First-principles data

Q: What does a dielectric-dependent hybrid + SOC give for the Ba$_{0.5}$Ca$_{0.5}$TiO$_3$/KTaO$_3$ heterojunction on a (001) KTaO$_3$ substrate (remark: this method failed a lab check: barrier for electrons)?
A: The CBM of KTaO$_3$ relative to Ba$_{0.5}$Ca$_{0.5}$TiO$_3$ is 0.166 eV.

Task: estimate the r2SCAN meta-GGA result for Mg$_6$Ga$_5$Al intermetallic (space group Immm, #71).
Answer: average volume of magnesium atoms by Bader partitioning 6.7 Å³, average volume of gallium atoms by Bader partitioning 30.8 Å³ and average volume of aluminum atoms by Bader partitioning 27.2 Å³

Experimentally, RbScS2 (R-3m) has a volume of 23.98 Å³/atom (293 K, diffraction).
Q: What does DFT (PBEsol) give for the rubidium scandium sulfide RbScS$_2$ (space group P6$_3$/mmc, #194)?
A: The atomic volume is 23.5 Å^3/atom.

Q: What does r2SCAN meta-GGA give for CaScAgSn (space group F-43m)?
A: The lightness (L*) is 71, the CIE a* is 5, the b* is -3 and the C* is 5.

Q: What does r2SCAN+rVV10 with HSE06 band edges give for I4/mcm Mo5Si3(100) on I41/a ZrGeO4(001) (remark: this method failed a lab check: a barrier's change between two metals on one substrate)?
A: The n-type SBH is 1.28 eV and the p-type SBH is 4.54 eV.

Q: What does r2SCAN+rVV10 give for BaAu$_2$SnSeS$_3$ (space group P1, #1)?
A: The CBM effective mass is 0.40 mₑ.

Task: estimate the r2SCANh result for indium vanadate (space group Cmcm, #63).
Answer: elastic modulus C$_{33}$ 156 GPa, elastic modulus C$_{44}$ 51.1 GPa and elastic modulus C$_{66}$ 38.0 GPa

Task: estimate the HISS result for Pb5Se4Te (space group C2/m).
Answer: calculated lowest direct band-gap energy E$_{dir}$ 0.964 eV, Voigt–Reuss–Hill shear modulus 30.57 GPa, polycrystalline Young's modulus (Hill) 76.52 GPa, Poisson's ratio (Hill) 0.251, longitudinal sound velocity v$_l$ (polycrystalline) 3.358 km/s and polycrystalline transverse sound velocity 1.935 km/s

Task: estimate the r2SCAN+U result for the sodium cobalt oxide Na$_2$Co$_3$O$_6$ (space group C2/m, #12).
Answer: atomic volume 10.1 Å^3/atom

Task: estimate the r2SCAN meta-GGA result for Mg$_{Zn}$–Va$_{Zn}$ in IGZO (space group P2/m, #10) (alloy with ordered site occupancy).
Answer: minimum energy found with respect to the nearest pair for charge -2 and defect–defect distance 4.61 Å 0.04 eV and minimum energy found with respect to the nearest pair for charge -2 and defect–defect distance 4.68 Å 0.06 eV

Q: What does DFT-LDA give for the Zr$_{Nb}$ defect (site 1 of 2) in niobium sulfide Nb$_3$S$_4$ (space group P$\bar{3}$m1, #164) (site fraction 1/12)?
A: The electronic DOS in a window of about ±0.4 eV centered on the Fermi energy is 0.307 states/eV per atom.

Task: estimate the r2SCAN meta-GGA result for TiP$_2$S$_6$ (space group P4$_2$/m, #84).
Answer: electron density-of-states effective mass 1.9 mₑ, conduction-band effective DOS at 300 K 6.7e+19 cm⁻³, energy of the next conduction band above the lowest one 0.11 eV, hole effective mass m$_h$* 0.78 mₑ, density of states effective mass of holes 3.1 mₑ and effective DOS N$_v$ (T = 300 K) 1.4e+20 cm⁻³

Q: What does r2SCAN meta-GGA give for SrGeN$_2$ (space group C2/c, #15)?
A: The minimum Ge–N interatomic distance is 1.87 Å and the minimum Sr–N interatomic distance is 2.56 Å.

Q: What does DFT (PBEsol) give for the rhenium technetium carbide Re$_3$TcC$_2$ (space group Pmn2$_1$, #31) (rich: C)?
A: The surface energy γ of the lowest-energy face in its most stable termination at the carbon-rich limit is 3.80 J m⁻² and the work function Φ for the most stable facet and termination at the C-rich limit is 5.02 eV.

Q: What does r2SCAN+rVV10 give for indium(I) selenide (space group C2/m, #12) (remark: metallic, and in good metals electrons carry most of the heat)?
A: The ratio of bulk modulus to shear modulus is 2.14, the longitudinal wave speed c$_L$ is 3.00 km/s, the transverse sound velocity is 1.61 km/s, the average elastic wave velocity v$_m$ is 1.80 km/s, the Debye characteristic temperature is 179 K and the κ$_L$,min is 0.39 W/m-K.

Q: What does r2SCAN+rVV10 give for Ag$_2$AsCl$_5$ (space group P1, #1)?
A: The effective mass of holes at 14° to the a-axis is 0.54 mₑ and the hole mass m$_h$ at 11 degrees from [1$\bar{1}$0] is 1.4 mₑ.

Task: estimate the r2SCAN+rVV10 with HSE06 band edges result for tetragonal ZnSiAs$_2$(100)/tetragonal CaHI(001).
Answer: VBM of ZnSiAs$_2$ relative to CaHI 1.26 eV and CBM of ZnSiAs$_2$ relative to CaHI -0.958 eV

Q: What does r2SCAN meta-GGA give for the Gd$_3$Si$_5$/SiGe(110) interface?
A: The interfacial energy is 0.723 J m⁻².

Task: estimate the r2SCAN meta-GGA result for the magnesium aluminum fluoride MgAlF$_5$ (space group Immm, #71).
Answer: shear modulus 52 GPa and elastic modulus (E) 134 GPa

Task: estimate the r2SCAN meta-GGA result for the scandium nickel aluminum germanide Sc$_4$Ni$_2$AlGe$_4$ (space group C2/m, #12).
Answer: volume-normalized absorption cross section of a small nanosphere in water (400–700 nm) 14 μm²/μm³ and volume-normalized absorption cross section of a small nanosphere in water (700–1350 nm) 4.8 μm²/μm³

Q: What does r2SCAN+U give for Cu3TiO4 (space group Pnnm)?
A: The formation energy is -1.64 eV/atom.

Task: estimate the r2SCAN meta-GGA result for Tl$_3$In(AsO$_4$)$_2$ (space group C2/m, #12).
Answer: As quadrupolar coupling magnitude 33.5 MHz and highest pure quadrupole resonance frequency of arsenic 18.4 MHz

Task: estimate the r2SCAN meta-GGA result for the indium gallium nitride InGaN$_2$ (space group Pmc2$_1$, #26).
Answer: electron effective mass along the a axis 0.11 mₑ, conduction-band effective mass along c 0.11 mₑ and m$_e$*[010] 0.11 mₑ

Q: What does HSE06 hybrid DFT give for EuTi(BO$_3$)$_2$ (space group R$\bar{3}$, #148)?
A: The calculated E$_{gap}$ is 0.94 eV.

Task: estimate the r2SCAN+rVV10 result for fcc Cu(100) covered by cubic NbC(100).
Answer: interfacial work of separation 2.35 J m⁻², shortest nearest-neighbor distance across the interface 1.99 Å and contact potential difference (CPD) -0.997 eV

Q: What does HSE06 + SOC give for conduction-band electrons in GeSeS (space group Pmm2, #25)?
A: The peak relaxation-time-normalized power factor at 300 K with S at least 100 μV K⁻¹ in absolute value is 3.9 ×10¹⁰ W/(m K² s), the peak relaxation-time-normalized power factor at 600 K with S at least 100 μV K⁻¹ in absolute value is 23 ×10¹⁰ W/(m K² s) and the peak relaxation-time-normalized power factor at 900 K with S at least 100 μV K⁻¹ in absolute value is 48 ×10¹⁰ W/(m K² s).

Experimentally, C9H10ClFO2S (P-1) has a volume of 10.88 Å³/atom (298 K, diffraction).
Q: What does r2SCAN+rVV10 give for C$_9$H$_{10}$ClFO$_2$S (space group P$\bar{1}$, #2)?
A: The atomic volume is 10.1 Å^3/atom.

Task: estimate the r2SCAN+rVV10 result for tetragonal AgGaS$_2$(101) covered by fcc Au(100).
Answer: shortest nearest-neighbor distance across the interface 2.57 Å and interface dipole potential step ΔV 0.304 eV

Q: What does r2SCAN+rVV10 give for Ba(NH$_3$)$_2$S$_2$ (space group P$\bar{1}$, #2)?
A: The effective mass of holes at 2° to the a-axis is 0.81 mₑ, the hole effective mass at 2° from the b axis is 1.8 mₑ and the hole effective mass at 2 degrees from the direction perpendicular to the ab plane is 20 mₑ.

Task: estimate the r2SCAN + SOC result for the magnesium cadmium telluride MgCd$_4$Te$_5$ (space group I$\bar{4}$m2, #119).
Answer: undoped conductivity σ along lattice vector a divided by scattering time τ at 900 K 0.0019 ×10¹⁸ per Ω m s and c-axis electrical conductivity per relaxation time σ/τ of the undoped material at 900 K 0.0016 ×10¹⁸ per Ω m s

Task: estimate the HSE06 hybrid DFT result for MgZn6Se5Te2 (space group R3m) (+0.8% biaxial strain in the (0001) plane).
Answer: calculated E$_{gap}$ 1.30 eV

Task: estimate the r2SCAN meta-GGA result for La$_2$Ga$_3$Sn$_3$ intermetallic (space group Pmmm, #47).
Answer: minimum Ga–Sn interatomic distance 3.08 Å, d$_{NN}$(Ga–Ga) 3.11 Å, d$_{NN}$(Sn–Sn) 3.21 Å and minimum La–Ga interatomic distance 3.22 Å